Calculated properties

HSE06 gives In3AsSe3 [Pmn21] a computed direct band gap of 1.01 eV and a computed E_g^SOC of 1.01 eV. HSE06 predicts that CsKBi2O4 [C2] has a computed direct band gap of 3.20 eV, a computed E_g^SOC of 3.09 eV and a computed E_g^dir (with SOC) of 3.11 eV. r²SCAN gives Ba3Br2F4 [I4/mmm] a computed direct band gap of 5.55 eV. r²SCAN gives NaBa4Lu3H6O6 [P21/c] a computed direct band gap of 2.98 eV. HSE06 gives FrGdSe4 [P4/nbm] a computed direct band gap of 1.82 eV and a computed E_g^SOC of 1.31 eV. r²SCAN gives CsCl-type CsAu [Pm-3m] a computed direct band gap of 1.88 eV and a computed E_g^SOC of 1.28 eV. In the lab, CsAu (Pm-3m) shows an optical gap of 2.5 eV (strong excitonic absorption threshold, weaker absorption at lower energies, optical absorption). r2SCAN+U gives Ba4Mn3CmO12 [C2/m] a computed direct band gap of 0.42 eV and a computed E_g^SOC of 0.42 eV. HSE06 gives CoPO4·H2O [C2/c] a computed direct band gap of 2.89 eV. r2SCAN+rVV10 gives In(TeO3)Br [Pnma] a computed direct band gap of 2.79 eV. r2SCAN+rVV10 predicts that Cs2Pb2SeS2 [C2/m] has a computed direct band gap of 1.21 eV and a computed E_g^SOC of 0.98 eV. HSE06 predicts that K2B12F12 [C2/c] has a computed direct band gap of 3.98 eV and a computed E_g^SOC of 3.96 eV. HSE06 gives BiRhO3 [R3c] a computed direct band gap of 2.32 eV, a computed E_g^SOC of 1.84 eV, a ρ of 9.72 g/cm3 and a formation energy ΔE_cp relative to the most competing phases of 44 meV per atom. As measured, BiRhO3 (Pnma) has a band gap of 1.3 eV (powder, diffuse reflectance). evGW0 gives M'-YTaO4 [P2/c] (on the r2SCAN structure) a computed direct band gap of 7.02 eV. Experimentally, YTaO4 (C2/c) has an optical gap of 5.0 eV (single crystal, absorption edge from Tauc plots of polarized transmittance). HSE06 gives CoFeCrO4 [P41] a computed direct band gap of 3.08 eV. HSE06 gives Ac2BiH3 [C2/m] a computed direct band gap of 1.39 eV, a computed E_g^SOC of 0.79 eV and a computed E_g^dir (with SOC) of 1.06 eV. HSE06 predicts that Na3Nd2SmTe6 [C2/m] (remark: 4f levels left out) has a computed direct band gap of 2.28 eV, a computed E_g^SOC of 1.42 eV and a computed E_g^dir (with SOC) of 2.15 eV.